When melt-quenched amorphous Si0.35N0.33H0.21C0.11 (density 2.658 g/cm³) is calculated with r2SCAN+rVV10 (remark: a learned potential made the glass), the average Z*(C) is -1.84 e, the average Z*(H) is -0.02 e, the average Z*(N) is -2.51 e and the average Z*(Si) is 2.96 e.
When the (130) surface of BaYAuTeSe2 in Cmcm (ending in Au over Ba, from the bulk band edges) is calculated with HSE06, the VBM depth below vacuum is 4.04 eV.
When La3Si3Cl2 in C2/m is calculated with r2SCAN+rVV10, the volume per atom is 25.2 A^3/atom.
When TaMnIr2 in I-4m2 is calculated with r2SCAN (remark: not the ground state), the DOS within ~0.2 eV of E_F is 0.789 states/eV per atom, the average v_F is 3.007 10⁵ m/s, the near-E_F spin polarization is 24.37 % and the largest local magnetic moment (spin contribution) is 3.573 Bohr magnetons.
When conduction-band electrons in Hg2ZnS3 in Cmc21 is calculated with r2SCAN + SOC (remark: The undoped crystal's own electrons and holes change the coefficient by 10 μV/K or more up to 10¹⁸ per cm³ at 900 K, and the second set's often at heavier doping and lower temperature too. Those values hang on the gap, and on giving electrons and holes the same relaxation time. r2SCAN usually makes a gap too narrow. HSE06 gives these bands a gap of 1.25 eV), the peak thermoelectric power factor per relaxation time at room temperature is 1.1 ×10¹⁰ W/(m K² s), the peak thermoelectric power factor per relaxation time at 600 K is 3.1 ×10¹⁰ W/(m K² s) and the peak thermoelectric power factor per relaxation time at 900 K is 5.6 ×10¹⁰ W/(m K² s).
When ScS2 in C2/m (at the lattice parameters of LuS2) is calculated with PBEsol, the lowest q = 0 optical phonon frequency ν_opt (minus sign if imaginary) is 108.7 1/cm, the average ε_∞ is 8.892 and the direction-averaged n(0) is 2.982.
We ran r2SCAN on Sr2NiSbO6 in C2/m and found that its T_Curie is 73 K, its T_MF is 90 K, its Θ_CW is 90 K and its magnon band width is 68 meV.
We ran r2SCAN+U on In2V2O7 in Cm and found that its elastic shear modulus is 46.8 GPa, its Young's modulus E is 126 GPa, its negative ratio of transverse to axial strain is 0.34, its crystal density is 5.02 g cm⁻³, its inverse volume compressibility is 132 GPa and its elastic anisotropy index Aᵁ is 0.51.
When Sr2CrN3 in P-1 (temperature: 600 K) is calculated with r2SCAN, the ω at 50% κ_ph accumulation (100 nm grains) is 69 1/cm and the ω at 90% κ_ph accumulation (100 nm grains) is 341 1/cm.
We ran r2SCAN on Y2ScIn3 in P4/mmm and found that its number of 5p electrons per indium atom in filled states is 2.3 and its DOS-weighted average of E − E_F over occupied In 5p states is -2.46 eV.
We ran rVV10 on rock-salt magnesium selenide in Fm-3m and found that its volume per atom is 21.2 A^3/atom.
When NaAuC2 in P4/mmm is calculated with r2SCAN, the E above hull is 367 meV per atom, the E_coh is 4.74 eV per atom, the crystal density is 5.60 g cm⁻³ and the formation energy per atom including spin-orbit coupling is 0.191 eV per atom.
We ran r2SCAN+rVV10 on spinel nickel chromite in Fd-3m and found that its incompressibility is 192 GPa. Measurements on NiCr2O4 (I41/amd) find a bulk modulus of 183 GPa (powder, 300 K, synchrotron XRD in helium-loaded diamond-anvil cell).
When PmScNpO6 in P-31c is calculated with r2SCAN, the Np site magnetic moment without 4f moments is 1.01 Bohr magnetons and the O site magnetic moment without 4f moments is -0.04 Bohr magnetons.
We ran r2SCAN on SnGe2O4 in P42/mbc and found that its Fröhlich coupling constant α for electrons is 1.40, its electron polaron binding energy is 89 meV, its m*_pol (electron) is 0.55 m₀, its α_h is 2.62, its hole-polaron binding energy E_b is 169 meV and its average ħω_LO is 62 meV.
When CaGeTe2 in R-3m is calculated with r2SCAN+rVV10, the E above hull is 101 meV per atom, the E_coh is 3.72 eV per atom, the crystal density is 5.19 g cm⁻³ and the formation energy per atom including spin-orbit coupling is -0.889 eV per atom.